First-principles data

With rVV10, we obtain for triclinic ordered HfCl$_2$I$_{0.5}$Br$_{1.5}$ in P1 an average volume per atom of 31.1 Å³/atom.

In experiments on C10H6O4 (Fdd2), the volume is 10.73 Å³/atom (293 K, diffraction). Calculations on orthorhombic C$_{10}$H$_6$O$_4$ in Fdd2 with r²SCAN+rVV10 yield an average volume per atom of 9.7 Å³/atom.

With HSE, we obtain for tetragonal Ga$_3$Ir$_4$FeLa$_2$ in P-4m2 (remark: not the ground state) an average volume per atom of 18.8 Å³/atom.

Calculations on monoclinic Mo$_{16}$NiMg$_7$O$_{32}$ in C2 with r²SCAN+U yield an average volume per atom of 12.1 Å³/atom.

When TeO3 (R-3c) is measured, the volume is 11.27 Å³/atom (diffraction). Calculations on monoclinic TeO$_3$ (tellurium trioxide) in C2/m with r²SCAN+rVV10 yield an average volume per atom of 13.5 Å³/atom.

With r²SCAN, we obtain for cubic SnTi$_3$ in Pm-3m an average volume per atom of 17.9 Å³/atom.

Calculations on orthorhombic NiPt$_4$Fe$_5$ in Pmmm (+3.6% (001) biaxial strain) with EAM (force field) yield an average volume per atom of 13.0 Å³/atom.

Calculations on orthorhombic ordered Sn$_{0.25}$Si$_{0.25}$Ge$_{0.5}$ in Pmn2$_1$ with AM05 yield an average volume per atom of 25.2 Å³/atom.

With DFT-LDA, we obtain for rhombohedral ordered Al$_{0.5}$Ga$_{0.5}$N in R3m (+0.8% (0001) biaxial strain) an average volume per atom of 10.8 Å³/atom.

With r²SCAN, we obtain for cubic Co$_4$SrAs$_{12}$ in Im-3 an average volume per atom of 17.0 Å³/atom.

With r²SCAN, we obtain for hexagonal Sn$_4$Ir$_6$La in P-6m2 an average volume per atom of 18.7 Å³/atom.

With GGA-PBEsol, we obtain for monoclinic Ti$_3$PbSr$_4$O$_{12}$ in P2$_1$ an average volume per atom of 12.5 Å³/atom.